{"formula": "LaI2", "sg": "P21/m", "xc": "r2SCAN+rVV10", "maximum local magnetic moment [Bohr magnetons]": 0.40, "magnetization [T]": 0.00, "lowest energy among non-FM spin configurations, referenced to FM [meV per magnetic atom]": -4}
{"formula": "bismuth nickel oxide (BiNiO3)", "sg": "R3c", "xc": "r2SCAN+U", "maximum local magnetic moment [Bohr magnetons]": 1.42, "magnetization [T]": 0.20, "magnitude of the spin polarization at the Fermi level [%]": 100, "experiment": "BiNiO3 (P-1): ordered moment = 1.76 μB (for Ni, 5 K, neutron powder diffraction)"}
{"formula": "Fe7O10", "sg": "C2/m", "xc": "r2SCAN", "maximum local magnetic moment [Bohr magnetons]": 3.74, "magnetization [T]": 0.00, "magnitude of the spin polarization at the Fermi level [%]": 0.0, "lowest energy among non-FM spin configurations, referenced to FM [meV per magnetic atom]": -244}
{"formula": "KMnScSe3", "sg": "Cmcm", "xc": "r2SCAN+rVV10", "maximum local magnetic moment [Bohr magnetons]": 4.03, "magnetization [T]": 0.00, "lowest energy among non-FM spin configurations, referenced to FM [meV per magnetic atom]": -107}
{"formula": "zinc manganese oxide (ZnMn3O6)", "sg": "R3", "xc": "r2SCAN", "remark": "the magnetic order is undecided", "maximum local magnetic moment [Bohr magnetons]": 3.88, "magnetization [T]": 0.12, "lowest energy among non-FM spin configurations, referenced to FM [meV per magnetic atom]": -45.8}
{"formula": "BaLa4Cu5O13", "sg": "P4/m", "xc": "r2SCAN", "maximum local magnetic moment [Bohr magnetons]": 0.61, "magnetization [T]": 0.00, "magnitude of the spin polarization at the Fermi level [%]": 0.0, "lowest energy among non-FM spin configurations, referenced to FM [meV per magnetic atom]": -77}
{"formula": "potassium lithium uranium oxide (KLi3U4O12)", "sg": "Im-3", "xc": "r2SCAN+U", "maximum local magnetic moment [Bohr magnetons]": 0.92, "magnetization [T]": 0.00, "lowest energy among non-FM spin configurations, referenced to FM [meV per magnetic atom]": -9}
{"formula": "YH", "sg": "P4/mmm", "xc": "PBE", "maximum local magnetic moment [Bohr magnetons]": 0.27, "magnetization [T]": 0.06, "magnitude of the spin polarization at the Fermi level [%]": 12, "lowest energy among non-FM spin configurations, referenced to FM [meV per magnetic atom]": 1.2}
{"formula": "nickel vanadium sulfide (NiV3S6)", "sg": "P-1", "xc": "r2SCAN", "maximum local magnetic moment [Bohr magnetons]": 1.49, "magnetization [T]": 0.21, "magnitude of the spin polarization at the Fermi level [%]": 100}
{"formula": "Cs3FeO3", "sg": "P21/m", "xc": "r2SCAN+rVV10", "remark": "the magnetic order is undecided", "maximum local magnetic moment [Bohr magnetons]": 2.24, "magnetization [T]": 0.19, "lowest energy among non-FM spin configurations, referenced to FM [meV per magnetic atom]": 0.0}
{"formula": "rubidium chromium vanadium fluoride (Rb2CrVF6)", "sg": "P4/mmm", "xc": "r2SCAN+U", "maximum local magnetic moment [Bohr magnetons]": 3.21, "magnetization [T]": 0.00, "lowest energy among non-FM spin configurations, referenced to FM [meV per magnetic atom]": -9}
{"formula": "iron titanium vanadium oxide (FeTi2VO7)", "sg": "P21/c", "xc": "r2SCAN+U", "maximum local magnetic moment [Bohr magnetons]": 3.83, "magnetization [T]": 0.00, "lowest energy among non-FM spin configurations, referenced to FM [meV per magnetic atom]": -57}